| formula | space group | system | expt. | theory | remark | theoretical bandgap [eV] |
|---|---|---|---|---|---|---|
| orthorhombic GaAl(OH)₂F₄ | No. 74 | - | - | GW (G0W0 from r2SCAN) | - | 9.54 |
| BaCoNb2O8 | P-1 | - | - | r2SCAN+U | - | 1.84 |
| orthorhombic In₄PAsSb₂ | No. 39 | at 1 GPa | - | r²SCAN | doubtful: the gap is so narrow that the bands may be crossed or inverted | 0.14 |
| monoclinic TeO₂ | No. 5 | - | TeO2 (P41212): band gap 3.58 eV (powder, 295 K, diffuse reflectance) | DD-r2SCANH | - | 4.45 |
| monoclinic Mg₃MnO₂(BO₃)₂ | No. 12 | - | - | HSE06 | - | 2.77 |
| orthorhombic W₂Se₃Te | No. 44 | - | - | vdW-DF-C09 | - | 0.89 |
| hexagonal Zr₂InN | No. 194 | - | - | r²SCAN | - | 0.00 |
| rhombohedral PdCu | No. 166 | (101̄0) facet, 9.3 Å film | bulk PdCu (Pm-3m): band gap 0 eV (metallic, no gap) | HISS | - | 0.00 |
| cubic RuPtGa₂ | No. 225 | - | - | LAK | - | 0.00 |
| rhombohedral Li₄Pa₃PuSe₈ | No. 166 | - | - | HSE06 | - | 0.00 |
| rhombohedral MgS | No. 160 | - | - | GW (G0W0 from r2SCAN) | - | 5.56 |
| orthorhombic TaNbW₆ | No. 65 | - | - | HSE06 | - | 0.00 |
| defect chalcopyrite HgGa2S4 | I-4 | on the r2SCAN structure | band gap 2.84 eV | G0W0 from r2SCAN | - | 3.03 |
| trigonal Al₃SiCN₃ | No. 156 | - | - | HSE06 | - | 4.78 |
| trigonal WCoP₈ | No. 163 | - | - | HSE06 | - | 0.00 |
| monoclinic Ba₂GdCu₅S₆ | No. 12 | - | - | HSE06 | - | 1.82 |
| Rb2MgCrH6 | P-3m1 | - | - | r2SCANh | - | 1.58 |
| Lu4CuIn3 | P4/mmm | +2.4% biaxial strain in the (001) plane | - | PBEsol | - | 0.00 |
| orthorhombic La₄Pt₃Au | No. 25 | - | - | r²SCAN | - | 0.00 |
| triclinic Cu₃Mn₂O₈ | No. 2 | - | - | HSE06 | - | 2.62 |
| trigonal NiPtF₆ | No. 149 | - | - | HSEsol | - | 3.90 |
| HgGaBr | P3m1 | - | - | HSE12 | - | 0.77 |
| cubic Pt₇Co | No. 225 | - | - | WC | - | 0.00 |
| triclinic C₁₄H₁₄MnN₁₀ | No. 2 | - | - | r2SCAN+rVV10 | - | 1.18 |
| orthorhombic V₃Mo₃B₄ | No. 38 | - | - | r²SCAN | - | 0.00 |
| luzonite-type In₃GaAs₄ | No. 215 | - | In3GaAs4 (alloy, F-43m): band gap 0.57 eV (13 K, photoluminescence) | GW (G0W0 from HSE06) | - | 0.69 |
| monoclinic HfZrCoAs | No. 11 | (100) facet, 9.9 Å film | - | HSE06 | - | 0.00 |
| MoCoNi₂ | - | thin (001)-oriented layer, about 8 Å thick ({0001} on the underlying hexagonal axes), with Ir for the outermost Co | - | HSE06 | - | 0.00 |
| tetragonal Ag₄ZrF₁₀ | No. 87 | - | - | r²SCAN | - | 0.00 |
| Bi4As2Se3 | P-3m1 | -2% uniaxial strain along [1-100] | - | mTASK | - | 1.09 |
| BaIr2Ni | R3m | - | - | HSE06 | - | 0.00 |
| Ga13Sb12Se13 | P3 | - | - | r2SCAN+D4 | - | 0.81 |